Within r²SCAN, Na<sub>2</sub>Tm<sub>2</sub>B<sub>2</sub>TeO<sub>10</sub> (P2<sub>1</sub>/c) (T = 300 K) is found to have a 50% quantile of the κ<sub>L</sub>-weighted phonon frequency distribution of 61 1/cm and a 90% quantile of the κ<sub>L</sub>-weighted phonon frequency distribution of 129 1/cm. Within r²SCAN, Ba<sub>2</sub>Au<sub>2</sub>Sn (C2/c) is found to have a R(450 nm) of 45 %, a R(550 nm) of 51 %, a R(633 nm) of 55 % and a R(650 nm) of 55 %. Within LDA, Au<sub>3</sub>SnBi<sub>2</sub> (Fmmm) is found to have an average DOS within approximately ±0.4 eV of the Fermi level of 0.436 states/eV per atom. SrMnOSe (P21/m) was studied in r²SCAN, where its elastic constant C<sub>44</sub> equals 17.8 GPa, its elastic constant C<sub>55</sub> equals 21.7 GPa, its elastic constant C<sub>66</sub> equals 22.8 GPa, its elastic constant C<sub>15</sub> equals -8.1 GPa, its elastic constant C<sub>25</sub> equals 10.9 GPa and its elastic constant C<sub>35</sub> equals -5.8 GPa. Experimentally, Mo0.5W0.5Se2 (monolayer, P63/mmc) has an optical gap of 1.57 eV (monolayer, 300 K, photoluminescence). WMoSe4 (Amm2) was studied in HSE06+D3, where its calculated band gap equals 1.50 eV. Pt2Bi3 (R-3c) was studied in r2SCAN+rVV10, where its V<sub>zz</sub>(Bi) equals 25.0 ×10²¹ V/m², its Bi-site field-gradient asymmetry parameter equals 0.69, its magnitude of the Bi quadrupole coupling constant equals 255 MHz and its highest nuclear quadrupole resonance frequency of bismuth equals 40.8 MHz. ZrPt<sub>7</sub> (Fm-3m) (ε_[111] = +1.5%, uniaxial) was studied in GFN1-xTB (tight binding), where its cell volume per atom equals 18.2 A^3/atom. Within r²SCAN, SrScPt (P4/nmm) is found to have an average partial charge on strontium by Bader partitioning of 1.27 e, an average partial charge on scandium by Bader partitioning of 1.48 e and an average partial charge on platinum by Bader partitioning of -2.74 e. Within r²SCAN, non-crystalline Ni<sub>70</sub>W<sub>30</sub> (remark: a learned potential made the glass; some cells are partly ordered) is found to have a constant-volume specific heat (harmonic approximation, 500 K) of 0.252 J/(g K) and a constant-volume specific heat (harmonic approximation, 600 K) of 0.254 J/(g K). Cs<sub>3</sub>Cd<sub>2</sub>GeCl<sub>9</sub> (P-3m1) was studied in r2SCAN+rVV10, where its energy above the convex hull equals 8 meV/atom, its atomization energy per atom equals 3.16 eV atom⁻¹ and its crystallographic density D<sub>x</sub> equals 3.93 g/cc. V<sub>2</sub>Rh<sub>9</sub>Pt (P4/mmm) was studied in r²SCAN, where its color coordinate L* equals 90, its redness (a*) equals 0.00, its CIELAB yellow-blue coordinate b* equals 1 and its C* (CIELAB color) equals 1. Sc<sub>6</sub>Mg<sub>5</sub>Sn (Cmmm) was studied in r²SCAN, where its DOS at E<sub>F</sub> with SOC equals 0.73 per eV per atom.